Computed values

Pt₉Ag₃B₅ (space group P-62m, No. 189); r²SCAN; volume: 13.1 Å³/atom
BaNi3P7 (space group Imm2); r²SCAN; volume: 19.1 Å³/atom
Ag₂HgGeS₄ (space group I-4, No. 82); PBEsol; volume: 22.5 Å³/atom
ScTi₄ZnB₄N (space group Pmmm, No. 47); r²SCAN; volume: 11.0 Å³/atom
CaLa₂CoO₆ (space group P-1, No. 2); r2SCAN+U; volume: 12.8 Å³/atom
Ag₄Al (space group Immm, No. 71), P = 15 GPa; r²SCAN; volume: 15.1 Å³/atom
KPuTiO₆ (space group P-31c, No. 163); r2SCAN+U; volume: 16.1 Å³/atom
ordered Hf₀.₂Ti₀.₈S₀.₈Se₁.₂ (space group P3m1, No. 156); rVV10; volume: 21.9 Å³/atom
Cd₁₁Pt(CN₂)₁₂ (space group C2/m, No. 12), NSP calculation; B3LYP; volume: 13.8 Å³/atom
PtO₂(NO₂)(NO₃) (space group P4₂/m, No. 84), NSP calculation; r2SCAN+rVV10; volume: 13.7 Å³/atom
Y2NCl3 (space group Pbcn); r²SCAN; volume: 21.9 Å³/atom; vs experiment: Y2NCl3 (C2/m): volume = 21.86 Å³/atom (diffraction)
BaGe₃Si (space group I4mm, No. 107); PET-MAD-S 1.6 (machine-learned potential) (remark: doubtful: it relaxed to a cell whose proportions differ from the given one's by over 8%); volume: 22.9 Å³/atom
Ni5Rh6Ga (space group Immm); r²SCAN; volume: 12.7 Å³/atom
Rb₂TeS₄ (space group C2/m, No. 12); r2SCAN+rVV10; volume: 28.8 Å³/atom
MoGeAs (space group C2/m, No. 12); r²SCAN; volume: 16.9 Å³/atom
KLu2NbO6 (space group R3); HSE06; volume: 14.1 Å³/atom